According to DD-RSH-CAM with spin-orbit coupling, Ga2MgTe4 in I-4, tetragonal has a theoretical smallest vertical gap relative to the band gap E_g, both from DD-RSH-CAM of 0.30 eV. At the PET-OMAD-S (machine-learned potential) level, epsilon-TiH2 in I4/mmm, tetragonal (under 12 GPa) shows a bulk modulus B of 181 GPa. In the lab, TiH2 (I4/mmm) shows a bulk modulus of 142 GPa (powder, synchrotron X-ray diffraction to 90 GPa). According to r2SCAN, OsTh2Si3 in P6/mmm, hexagonal has a bulk modulus B of 137 GPa. According to r2SCAN, Th3Al2Si3H in P-62m has a ΔE_f of -0.65 eV atom⁻¹. According to GW (G0W0 from r²SCAN), AlLiS2 in Pna21, orthorhombic has a theoretical band gap E_g of 6.31 eV. At the r2SCAN level, Cu9O8 in P-1, triclinic shows a volumetric mass density of 5.71 g cm⁻³, a ΔE vs. competing phases of 48 meV atom⁻¹ and a cohesive energy E_c of 4.07 eV atom⁻¹. At the HSE06@PBE level, a sheet of α-SnSe in Pnma (1 layer) shows a theoretical band gap E_g of 1.29 eV. Experiment gives SnSe (alpha phase, Pnma) a band gap of 1.4 eV (few layers, film, 6 layers, 4.2 K, scanning tunneling spectroscopy). According to LDA, beta-cristobalite SiO2 in I-42d has a theoretical band gap E_g of 5.61 eV. As measured, SiO2 (amorphous, fused silica) has a band gap of 9.0 eV (298 K). According to r2SCAN, In2Ba3O5F2 in I4/mmm, tetragonal has a ΔE_f of -2.79 eV atom⁻¹. At the optB86b-vdW level, SrO2H2 in P-3m1, trigonal shows a volumetric mass density of 3.19 g cm⁻³ and a ΔE vs. competing phases of 15 meV atom⁻¹. According to r2SCAN, PtFe6LiN2 in Immm, orthorhombic has an average volume per atom of 11.1 Å³/atom. According to Boltzmann equation in r²SCAN, ZnCaOS in P63mc, hexagonal has a Tr(κ_L)/3 (r2SCAN, T = 300 K) of 7.09 W m⁻¹ K⁻¹. According to r2SCAN, Sn3S13 in Cm has a total magnetic moment per atom of 0.00 μB per atom. At the PET-OMat-S (machine-learned potential) level, Pd shows an average volume per atom of 15.3 Å³/atom. Measurements on it find a volume of 14.75 Å³/atom (diffraction). According to r2SCAN, AgRuWTi in P4mm, tetragonal has a ΔE_f of 0.04 eV atom⁻¹. At the LDA level, WZn3N4 in I-42m, tetragonal shows a ΔE_f of -0.48 eV atom⁻¹. According to r²SCAN+rVV10, AlInN2 in Cm (remark: doubtful: it includes the strain energy of another functional's geometry) has a mixing enthalpy with respect to P63mc InN and P63mc AlN of 85.02 meV atom⁻¹. According to r2SCAN, SiN in Pbca, orthorhombic has a total magnetic moment per atom of 0.00 μB per atom. At the r2SCAN level, Th4BaP5 in R-3m, rhombohedral shows a ΔE_f of -1.67 eV atom⁻¹. According to r²SCAN+D4, Cl2O4 in P212121, orthorhombic has a ΔE_f of 0.15 eV atom⁻¹. At the HSEsol level, a mercury-on-gallium substitution (HgGa) in a sheet of GaSe (12.5% Hg-doped, at an in-plane biaxial strain of -1%) (remark: doubtful: differences from other cells or methods may come from unequal k-meshes, smearings or other settings) shows a theoretical largest gap near E_F of 2.521 eV, a total magnetization of the cell of 0.111 μB and a maximum atom-resolved spin moment of 0.010 μB. According to r2SCAN, LuZnGa3 in I-4m2 has a theoretical band gap E_g of 0.00 eV. At the PET-MAD-S 1.6 (machine-learned potential) level, AuPd2InSn2 in P-3m1 shows a polycrystalline shear modulus in the Voigt-Reuss-Hill approximation of 9.24 GPa, a VRH-averaged elastic modulus E of 26.71 GPa, an elastic tensor component C11 of 120.3 GPa, an elastic tensor component C12 of 78.34 GPa, an elastic tensor component C13 of 62.60 GPa and an elastic tensor component C33 of 90.99 GPa. At the PBEsol level, Zn2MgO3 in I-4m2, tetragonal (biaxially strained by +1% in the (100) plane) shows a theoretical smallest direct gap of 1.310 eV. Measurements on Zn2MgO3 (alloy, P63mc) find a band gap of 3.99 eV (film, optical transmission).